DFT results

| Formula | Symmetry | System | Method | Result | measured |
|---|---|---|---|---|---|
| MAX-phase GaTi₂N | - | +1.6% uniaxial strain parallel to [11̄00] | r2SCAN | lattice parameter a 3.031 Å; unit cell dimension c 13.19 Å; density ρ 5.731 g/cm^3; average nearest-neighbor distance ⟨d_NN⟩ 2.252 Å; min. Ti–1NN distance 2.080 Å; distance from titanium to the furthest atom in its first coordination sphere 2.098 Å | unstrained GaTi2N (hexagonal, P63/mmc): a = 3 Å, density 5.75 g/cm³ (calculated from lattice parameters) |
| Th₃N₄ (thorium(IV) nitride) | R3̄m, #166 | - | PBE | lattice parameter a 3.881 Å; unit cell dimension c 27.496 Å | a = 3.871, c = 27.385 Å (Al4C3 type, 298 K, X-ray powder diffraction) |
| AgFr₂F₆ | Fm3̄m, #225 | - | r2SCAN | lattice parameter a 9.238 Å | - |
| Cd5ZnS4Se2 | Pmm2 | In substituting for Cd (next to 2 S and 2 Se), 1 in 20 | r2SCAN | lattice parameter a 4.155 Å; lattice parameter b 12.55 Å; unit cell dimension c 5.901 Å; mean dopant–neighbour distance over the 4 closest atoms 2.586 Å; per-atom volume change ΔV/V_0 0.830 % | - |
| HfSn₂F₈ | C2/m, #12 | - | rev-vdW-DF2 | lattice parameter a 10.22 Å; lattice parameter b 7.622 Å; density ρ 5.034 g/cm^3; average nearest-neighbor distance ⟨d_NN⟩ 2.069 Å; cell angle beta (conventional cell) 108.0 degrees; min. Hf–1NN distance 1.996 Å | - |
| FeCl₃ (ferric chloride) | P1, #1 | point defect Se_Cl (site 3 of 6), on 1 of 24 sublattice sites | r2SCAN+D3(BJ) | lattice parameter a 3.699 Å; lattice parameter b 6.890 Å; unit cell dimension c 9.276 Å; mean dopant–neighbour distance over the 2 closest atoms 2.403 Å; per-atom volume change ΔV/V_0 -0.110 % | - |
| CsLu7S11 | Cmce | - | MS2 | lattice parameter a 15.241 Å; lattice parameter b 13.304 Å; unit cell dimension c 18.729 Å | a = 15.228, b = 13.357, c = 18.777 Å (293 K, diffraction, on the paper's own axes) |
| RhTi₂ | I4/mmm, #139 | - | r2SCAN | lattice parameter a 3.049 Å; unit cell dimension c 9.810 Å; density ρ 7.232 g/cm^3; average nearest-neighbor distance ⟨d_NN⟩ 2.676 Å; min. Ti–1NN distance 2.676 Å; distance from titanium to the furthest atom in its first coordination sphere 3.320 Å | a = 3.078, c = 9.882 Å (MoSi2 type); RhTi2 (phase not stated): density 6.76 g/cm³ |